First-principles data

## Pr₃Os₂O₁₀ (space group C2/m)
r2SCAN results
E_form: -2.46 eV per atom

## trirutile-type nickel tantalate
GW (G0W0 from r2SCAN) results
computed E_gap: 3.96 eV

## LiN3O4·2H2O (space group C2/c)
r2SCAN+rVV10 results
shortest H–O bond length: 0.97 Å
shortest N–O bond length: 1.22 Å
NN N–N separation: 1.37 Å
shortest Li–O bond length: 1.98 Å

## CsLaCdO₃ (space group P2₁/m)
r2SCAN results
energy above hull (E_hull): 76 meV atom⁻¹
energy of cohesion: 4.58 eV per atom
mass per unit volume: 5.44 g cm⁻³

## Na2CuHgF6 (space group P21/c)
r2SCAN results
valence band effective density of states N_v at room temperature: 3.3e+20 cm⁻³
separation of the two highest valence bands in the VBM spin channel: 0.00 eV
E_VBM − E_VBM(opposite spin): 0.31 eV

## MnHfTaO₆ (space group P4₂nm)
r2SCAN+U results
2p-projected electron count per O site in the occupied bands: 5.0
O 2p-band center vs. VBM (occupied states): -3.48 eV

## BaPd₂Zn₃ (space group Cmcm)
r2SCAN results
resistivity–mean free path product along the worst axis: 24.3 ×10⁻¹⁶ Ω m²

## Ta3Mo2 (space group I4/mmm)
LDA+SOC results
DOS within ~0.2 eV of E_F: 0.856 states/eV per atom

## vanadium(IV) carbide (VC) (space group Cmcm)
PBEsol results
V/N: 8.2 Å3/atom
observed: VC (Fm-3m): volume = 9.14 Å³/atom (diffraction)

## CsCmO₃ (space group Pm3̄m)
r2SCAN results
interband part of Im ε(ω) at a photon energy of 0.5 eV: 14
interband part of Im ε(ω) at a photon energy of 0.75 eV: 3.8
interband part of Im ε(ω) at a photon energy of 1 eV: 20
interband part of Im ε(ω) at a photon energy of 1.25 eV: 21
interband part of Im ε(ω) at a photon energy of 1.5 eV: 8.9
interband part of Im ε(ω) at a photon energy of 2 eV: 3.0

## ZnSnVF₆ (space group P3̄1c)
r2SCAN+U shifted to the HSE06 gap results
absorption threshold for vertical transitions at α = 1 μm⁻¹: 3.12 eV
computed onset energy in excess of the band gap E_g: 0.42 eV
absorption threshold for vertical transitions at α = 10 μm⁻¹: 5.48 eV
absorption coefficient at 589 nm from direct transitions: 0.00 per μm
ideal PCE at 0.5 μm absorber thickness (direct transitions only): 3.1 %

## Lu2ZnNi2 (space group Immm)
BLYP results
DOS within ~0.2 eV of E_F: 0.608 states/eV per atom